First-principles data

At the phonons alone in r2SCAN, at 300 K level, Ra3Al2Sn2 (Immm) shows a mean free path of electrons at 300 K in r2SCAN of 6.3 nm.
According to hybrid DFT (HSE06), PON (Pca21) has a theoretical least direct gap of 6.12 eV.
According to DFT (r2SCAN), Na2PdH6 (Fm-3m) has a volume of 10.7 Å³ per atom.
According to HSE06+D3, Pb2TeI2 (R-3m, rhombohedral) has a theoretical least direct gap of 1.91 eV, a density of 7.10 g/cm³ and an energy above competing phases of 12 meV/atom.
At the DFT (r2SCAN) level, Li6CuSi2 (R-3m, rhombohedral) shows a formation energy of -0.21 eV per atom.
At the DFT (PBEsol) level, SiSe2 (I-42d) shows a density of 4.040 g/cm³, a mean distance to the nearest neighbour of 2.294 Å, a lattice constant a of 5.807 Å, a lattice constant c of 9.070 Å and a mean distance from Si to its 4 nearest neighbours of 2.294 Å. Experimentally, SiSe2 (Ibam) has a density of 3.65 g/cm³.
According to DFT (PBEsol), Ga3AlN2SbP (Pm, monoclinic) (2 + 2 superlattice) has a formation energy of -0.25 eV per atom.
At the hybrid DFT (HSE06) level, NaNbTe2 (R3m, rhombohedral) shows a theoretical band gap of 0.87 eV.
At the DD-r2SCANH with spin-orbit coupling level, ordered Zr0.5Ti0.5O2 (Cmm2, orthorhombic) shows an excess of the least direct gap over the band gap by DD-r2SCANH of 0.33 eV.
According to DFT (r2SCAN), Eu4PdPt3 (Pmm2, orthorhombic) has a largest atomic moment of 6.74 μB, a magnetisation of 1.65 T, a size of the spin polarisation at Fermi level of 88 % and a lead of parallel spins over the best other order of 6 meV per magnetic atom.
At the DFT (PBE) level, Nd3Mg13 (R3m) (remark: 4f levels left out) shows a theoretical band gap of 0.00 eV.
At the PET-OMAD-S (machine-learned potential) level, HfZr5N6 (C2/m, monoclinic) (-0.75% biaxial strain in the (010) plane) shows an energy relative to the unstrained cell of 1.954 meV/atom and a mean in-plane stress, positive in tension of -3.591 GPa.
According to hybrid DFT (HSE06), ordered BeSe0.5S0.5 (Pna21, orthorhombic) has a theoretical band gap of 4.30 eV.
According to WC, ordered Mo0.25W0.75 (Fm-3m, cubic) has a density of states within about 0.4 eV of the Fermi level of 0.532 states/eV per atom.
At the DFT (r2SCAN) level, Pb2YTaO6 (Fm-3m, cubic) shows a hole mass in the heaviest direction of 1.90 mₑ, a holes' distance to the next band at their edge of 0.04 eV, an electrons' least distance to the next band, among the states near their edge of 1.59 eV and a holes' least distance to the next band, among the states near their edge of 0.00 eV.
At the rSCAN level, NaCl-type rubidium bromide (at 1.5 GPa) shows a volume of 38.0 Å³ per atom. In the lab, RbBr (Fm-3m) at ambient pressure shows a volume of 40.65 Å³/atom (diffraction).